Calculated properties

K2 Nb1 O12 Te3 (R-3m, no. 166) / r²SCAN / states at Fermi level with spin-orbit coupling 0.17 per eV per atom
Ba1 Ga2 O8 Si2 (C2/c, no. 15), phosphorus substitutional on silicon (P_Si), site 8f at 0.08 0.36 0.52 / r²SCAN with HSE06 band edges / unpaired electrons (charge +1) 0.00 / unpaired electrons (charge 0) 1 / unpaired electrons (charge -1) 0.00
MgBeS2 (Cm) / r²SCAN (remark: signs depend on the cell's orientation) / Pockels coefficient (r21) -0.08 pm/V / Pockels coefficient (r31) -0.05 pm/V / Pockels coefficient (r13) -0.04 pm/V / Pockels coefficient (r51) -0.02 pm/V
silver thiophosphate (Pmn21, no. 31), +0.5% biaxial strain in the (100) plane / HISS / calculated smallest direct gap 2.780 eV [experiment: unstrained Ag3PS4 (Pmn21): band gap 2.43 eV (powder, diffuse reflectance)]
Na(110)/rock salt-type MgO(001) interface / r²SCAN+rVV10 with HSE06 band edges / electron barrier 2.48 eV
scheelite-type HfSiO4 (I41/a), at 300 K / r²SCAN / lattice thermal conductivity (a) 18 W/(m K) / lattice thermal conductivity (b) 18 W/(m K) / lattice thermal conductivity (c) 11 W/(m K) [experiment: HfSiO4 (I41/amd): thermal conductivity 13.3 W/(m K) (polycrystal, 97.6% dense, 303 K, laser flash and hot disk)]
a-GeAsSe (atomic ratio Ge:As:Se = 32:32:36) / r²SCAN+rVV10 (remark: a learned potential made the glass; this method failed its lab check; its conductivities tend to be low) / Allen-Feldman thermal conductivity (600 K) 0.186 W/(m K)
Ag2ZnSnS4 (I-4) / r²SCAN shifted to the HSE06 gap / calculated onset above band gap 0.10 eV / onset of direct absorption at 10 per μm 2.76 eV / direct absorption at 589 nm 4.7 per μm / efficiency of an ideal solar cell 0.5 μm thick by direct absorption 26.6 %
Ca4 O9 Ta2 (P-3c1, no. 165), at 300 K / r²SCAN / lattice thermal conductivity 4.9 W/(m K) / isotopically pure lattice thermal conductivity 4.9 W/(m K) / lattice thermal conductivity in 100 nm grains 3.3 W/(m K) / lattice thermal diffusivity 2.0 mm²/s / isochoric heat capacity 2.40 MJ/(m³ K) / heat capacity weighted anharmonic linewidth percent of frequency 2.0
Co1 Ti6 Zn5 (Immm, no. 71) / r²SCAN / states at the Fermi level per eV per atom of its element (Ti 3d) 0.70 / states at the Fermi level per eV per atom of its element (Co 3d) 0.13 / states at the Fermi level per eV per atom of its element (Zn 3d) 0.010
ordered Hf0.25Zr0.5Ti0.25N (Pmmm, no. 47) / HSE06 / density of states within about 0.2 eV of the Fermi level 0.278 states/eV per atom
Ti2InC MAX phase, CB electrons / r²SCAN + SOC (remark: The undoped crystal's own electrons and holes change the coefficient by 10 μV/K or more up to 10²¹ per cm³ at 300 K, up to 10²¹ at 600 K and up to 10²¹ at 900 K, and the second set's often at heavier doping and lower temperature too. Those values, of which some even have their sign reversed, hang on the overlap, and on giving electrons and holes the same relaxation time. r2SCAN can close a real gap. HSE06 gives these bands no gap) / Seebeck coefficient at 300 K (doping 1e+18 per cm³) 7 μV/K / Seebeck coefficient at 300 K (doping 1e+19 per cm³) 7 μV/K / Seebeck coefficient at 300 K (doping 1e+20 per cm³) 7 μV/K / Seebeck coefficient at 300 K (doping 1e+21 per cm³) 6 μV/K
Co1 Sc2 Zn1 (P4/mmm, no. 123) / r²SCAN / interband ε2 (3 eV) 12 / interband ε2 (5 eV) 8.5
Mg3 Se1 Te2 (I-4m2, no. 119) / PET-MAD-S 1.6 (machine-learned potential) / elastic constant C44 21.02 GPa / Poisson's ratio (Hill average) 0.332 / longitudinal speed of sound in a polycrystal 4.027 km/s / transverse speed of sound in a polycrystal 2.020 km/s / elastic Debye temperature 214.5 K
D88 pentatitanium trisilicide / r²SCAN / volume 15.4 Å³/atom [experiment: volume 15.57 Å³/atom (diffraction)]
Br1 Ga1 S1 (C2/m, no. 12), on the lattice of AlSBr / r²SCAN+D3(BJ) / lowest optical phonon at the zone centre (negative if imaginary) 42.83 cm⁻¹